Simulation summary

ScMgPd4In2 (space group R-3m) was studied in DFT-r2SCAN, where its bulk modulus equals 126 GPa. Experiment gives CoBr2 (P-3m1) a bulk modulus of 24.9 GPa. Within MS2, Reuss's bound, as under hydrostatic pressure, cobalt(II) bromide (space group P$\bar{3}$m1) is found to have a bulk modulus of 6 GPa. Experimentally, ZnSe (F-43m) has a bulk modulus of 62.4 GPa. zinc-blende ZnSe (space group F-43m) was studied in BEEF-vdW, where its bulk modulus equals 53 GPa. Within DFT-r2SCAN, La$_4$MgCo (space group F$\bar{4}$3m) is found to have a bulk modulus of 40 GPa. Sr2Au3Sn (space group Pmm2) was studied in DFT-r2SCAN, where its bulk modulus equals 55 GPa. Sc$_3$InGa$_2$N$_6$ (space group Pmmm) was studied in PET-MAD-S 1.6 (machine-learned potential), where its bulk modulus equals 204 GPa. CuAl$_3$O$_6$ (space group R$\bar{3}$) was studied in r2SCAN+U, where its bulk modulus equals 240 GPa. MnCo2Ga3 (space group P-3m1) was studied in DFT-r2SCAN, where its bulk modulus equals 154 GPa. Within DFT-PBEsol, IrGa2 (space group Immm) is found to have a bulk modulus of 189 GPa. Within DFT-r2SCAN, YCu$_4$Au$_3$O$_{12}$ (space group Im$\bar{3}$) is found to have a bulk modulus of 200 GPa. Within DFT-PBEsol, Sc$_2$Cu$_2$Zn (space group Immm) is found to have a bulk modulus of 99 GPa. Na$_2$CdSiSe$_4$ (space group I$\bar{4}$2m) was studied in PET-MAD-S 1.6 (machine-learned potential), where its bulk modulus equals 33 GPa. In the lab, NdB6 (Pm-3m) shows a bulk modulus of 205 GPa (single crystal, 200 K, ultrasonic). neodymium hexaboride (space group Pm$\bar{3}$m) was studied in revPBE+D3, where its bulk modulus equals 182 GPa. Ba$_{12}$AlZn$_2$ (space group I4/m) was studied in PET-OMAD-S (machine-learned potential), where its bulk modulus equals 10 GPa. Within DFT-r2SCAN, MgVRh$_2$ (space group P4/mmm) is found to have a bulk modulus of 167 GPa. When HgSe (zinc blende, F-43m) is measured, the bulk modulus is 51.6 GPa (high-pressure elastic constant measurement). cinnabar-type mercury selenide (space group P3$_1$21) was studied in r2SCAN+rVV10, where its bulk modulus equals 25 GPa.